Within HSE, RbHSeO4 (space group P1) is found to have a calculated least direct gap of 5.95 eV and a calculated band gap with spin-orbit coupling of 5.95 eV.
WLa₆O₁₂ (space group R3̄) was studied in HSE, where its calculated least direct gap equals 4.75 eV, its density equals 6.64 g/cm³ and its energy above competing phases equals -7 meV/atom.
Within HSE, Y₂AtBr₂ (space group C2/m) is found to have a calculated least direct gap of 1.22 eV, a calculated band gap with spin-orbit coupling of 1.01 eV and a calculated least direct gap with spin-orbit coupling of 1.22 eV.
In experiments on SnO2 (P42/mnm), the band gap is 3.6 eV (300 K, optical). In experiments on SnO2 (phase not stated), the band gap is 3.5 eV (approximate value, undoped n-type). Within GW (G0W0 from r2SCAN), pyrite-type SnO₂ (space group Pa3̄) is found to have a calculated least direct gap of 2.91 eV, a quasiparticle weight at valence top of 0.76, a quasiparticle weight at conduction bottom of 0.83, a calculated band gap with spin-orbit coupling of 2.81 eV and a calculated least direct gap with spin-orbit coupling of 2.91 eV.
Mn₄Sr₃RaO₁₂ (space group P6̄m2) was studied in HSE, where its calculated least direct gap equals 3.46 eV and its calculated band gap with spin-orbit coupling equals 3.38 eV.
Within r²SCAN, CoCa₃N₃ (space group Cmcm) is found to have a calculated least direct gap of 0.23 eV.
C₁₆H₁₆N₂O₅Zn (space group P1̄) was studied in HSE, where its calculated least direct gap equals 4.72 eV and its calculated band gap with spin-orbit coupling equals 4.70 eV.
Within HSE, Cu₃OCl (space group Cmme) is found to have a calculated least direct gap of 2.21 eV.
As measured, Hg3AsSe4I (P63mc) has an optical gap of 2.13 eV (taken as an indirect gap, at an unstated temperature, from a Tauc plot of absorption, on a single crystal). Within r2SCAN+rVV10, Hg₃AsSe₄I (space group P6₃mc) is found to have a calculated least direct gap of 1.59 eV and a calculated band gap with spin-orbit coupling of 1.43 eV.
Experimentally, IrP2 (P21/c) has an optical gap of 1.1 eV (arsenopyrite, single crystal, 295 K, contains 0.24 wt% Sn and 0.006 wt% Cu, optical absorption). IrP2 (space group P21/c) was studied in GW (G0W0 from r2SCAN), where its calculated least direct gap equals 2.01 eV, its quasiparticle weight at valence top equals 0.80, its quasiparticle weight at conduction bottom equals 0.78, its calculated band gap with spin-orbit coupling equals 1.18 eV and its calculated least direct gap with spin-orbit coupling equals 1.98 eV.
Zr₃Mn₂S₈ (space group C2/m) was studied in HSE, where its calculated least direct gap equals 1.32 eV.
Within r2SCAN+rVV10, ZnLiH₃ (space group P2₁/m) is found to have a calculated least direct gap of 3.76 eV.
Within r2SCAN+rVV10, C6H2Ag2N2O4 (space group P43) is found to have a calculated least direct gap of 1.68 eV.
Experimentally, ZrSiO4 (I41/amd) has a band gap of 7.1 eV (estimate from synchrotron-excited luminescence spectra). Within HSE, reidite (ZrSiO4) (space group I41/a) is found to have a calculated least direct gap of 6.08 eV and a calculated band gap with spin-orbit coupling of 5.98 eV.
K4PtHf4O12 (space group P-3m1) was studied in r²SCAN, where its calculated least direct gap equals 2.89 eV and its calculated band gap with spin-orbit coupling equals 2.63 eV.
Measurements on ZrSe2 (1T, P-3m1) find a band gap of 1.2 eV. Measurements on ZrSe2 (P-3m1) find a smallest direct gap of 1.61 eV. ZrSe₂ (space group P2₁/m) was studied in HSE, where its calculated least direct gap equals 1.62 eV and its calculated band gap with spin-orbit coupling equals 1.27 eV.
Within HSE, CeV₂O₉I (space group Pbcm) is found to have a calculated least direct gap of 1.76 eV.
MnRb₂F₅ (space group P4/mmm) was studied in HSE, where its calculated least direct gap equals 4.11 eV.
Cr₂HgSe₃S (space group Imm2) was studied in HSE, where its calculated least direct gap equals 0.74 eV.
Within HSE, NbPrNaKO₅ (space group P4/nmm) (remark: 4f levels left out) is found to have a calculated least direct gap of 4.81 eV.
As measured, GaN (F-43m) has a band gap of 3.3 eV (cubic) and a density of 6.095 g/cm³ (zincblende). Within HSE06+D3, zinc-blende GaN is found to have a calculated least direct gap of 3.17 eV, a calculated band gap with spin-orbit coupling of 3.16 eV, a density of 6.25 g/cm³ and an energy above competing phases of 10 meV/atom.
Sn₂CoLa₆S₁₄ (space group P3) was studied in HSE, where its calculated least direct gap equals 3.11 eV and its calculated band gap with spin-orbit coupling equals 3.03 eV.
Within HSE, ZnBa₂O₃ (space group C2/c) is found to have a calculated least direct gap of 4.53 eV and a calculated band gap with spin-orbit coupling of 4.49 eV.
Within r²SCAN, Zr3Pt4Sb4 (space group I-42m) is found to have a calculated least direct gap of 1.61 eV and a calculated band gap with spin-orbit coupling of 1.08 eV.
CsNa₂Be₆B₅O₁₅ (space group C2) was studied in HSE, where its calculated least direct gap equals 6.19 eV.
C18H10BF2N3 (space group P-1) was studied in HSE, where its calculated least direct gap equals 2.02 eV and its calculated band gap with spin-orbit coupling equals 2.02 eV.
Sr₃GeBr₂ (space group Immm) was studied in HSE, where its calculated least direct gap equals 0.48 eV, its calculated band gap with spin-orbit coupling equals 0.46 eV and its calculated least direct gap with spin-orbit coupling equals 0.48 eV.
Within r²SCAN, Ta₄Li₂O₁₁ (space group R3̄c) is found to have a calculated least direct gap of 4.13 eV and a calculated band gap with spin-orbit coupling of 3.85 eV.
Within r²SCAN, ZnAl2GeN4 (space group I-42m) is found to have a calculated least direct gap of 3.37 eV.
weberite-type Na₂Te₂O₇ was studied in r2SCANh, where its calculated least direct gap equals 2.60 eV, its density equals 5.07 g/cm³ and its energy above competing phases equals -52 meV/atom.
When In2Ge2O7 (C2/m) is measured, the band gap is 4.43 eV. Within HSE, monoclinic In₂Ge₂O₇ is found to have a calculated least direct gap of 3.86 eV and a calculated band gap with spin-orbit coupling of 3.86 eV.
Within r2SCAN+U, RbFeO2 (space group P212121) is found to have a calculated least direct gap of 3.67 eV.